Calculated properties

r²SCAN+rVV10 run on CaBaN (space group R3m) finished: N_5d(EF) of Ba in states/(eV·Ba atom) = 0.37, N_3d(EF) of Ca in states/(eV·Ca atom) = 0.19, N_2p(EF) of N in states/(eV·N atom) = 0.10
DFT (r2SCAN) run on Cr6Ta7 (space group R-3m) finished: net spin moment with SOC = 0.34 μB per formula unit
DFT (r2SCAN) run on NaBiMoO8S (space group I-4) finished: V/N = 12.6 Å3/atom
r²SCAN+rVV10 run on VBr3 (space group R-3) finished: V/N = 27.3 Å3/atom
DFT (PBEsol) run on Cu2SiSeTe2 (space group Cmc21), (010) surface, 10.5 Å film finished: surface electron affinity χ = 4.63 eV
PBEsol+D3(BJ) run on AuAg3O6 (space group P1) (remark: doubtful: it includes the strain energy of another functional's geometry) finished: ΔHf = -0.07 eV atom⁻¹
DFT (LDA) run on Pd8B3C (space group P422) finished: electronic density of states near the Fermi level (within about 0.4 eV) = 0.385 states/eV per atom
DFT (r2SCAN) run on GaAuNi3La (space group P2/m) finished: N_5d(EF) of La in states/(eV·La atom) = 0.61, N_4f(EF) of La in states/(eV·La atom) = 0.059, N_3d(EF) of Ni in states/(eV·Ni atom) = 0.61, N_5d(EF) of Au in states/(eV·Au atom) = 0.10, N_4s(EF) of Ga in states/(eV·Ga atom) = 0.063, N_4p(EF) of Ga in states/(eV·Ga atom) = 0.39
DFT (r2SCAN) run on InPd2Zr3 (space group P4/mmm) finished: real part of the dielectric constant at a wavelength of 633 nm = -4.6, ε2 at 633 nm = 16
hybrid DFT (HSE06) run on Sc6Se5 (space group C2/m) finished: calculated bandgap = 0.00 eV
r²SCAN+rVV10 run on HgCdSe2 (space group Pmn21) finished: bulk modulus = 53 GPa
DFT (r2SCAN) run on BaGaIrO6 (space group P312) finished: ΔHf = -1.60 eV atom⁻¹
DFT (LDA) run on PuSe (space group Pm-3m) finished: bulk modulus = 96 GPa [experimental value: PuSe (Fm-3m): bulk modulus 98 GPa (high-pressure experiment)]
hybrid DFT (HSE06) run on Hg3Te2S (space group Cmc21) finished: calculated smallest valence-to-conduction band separation at the same k-point = 0.13 eV, calculated electronic band gap Eg with SOC included = 0.00 eV
DFT (r2SCAN) run on YF3 (10-10) surface (space group P-3c1), terminated by F over YF, F and F, from the bulk band edges finished: surface electron affinity χ = -0.09 eV
HSE06 with spin–orbit coupling run on BiInNi2Zr2 (space group I-42d) finished: Seebeck coefficient at zero doping and 300 K with 1/τ(E) ∝ DOS(E) = -679 μV K⁻¹, Seebeck coefficient at zero doping and 600 K with 1/τ(E) ∝ DOS(E) = -362 μV K⁻¹, Seebeck coefficient at zero doping and 900 K with 1/τ(E) ∝ DOS(E) = -271 μV K⁻¹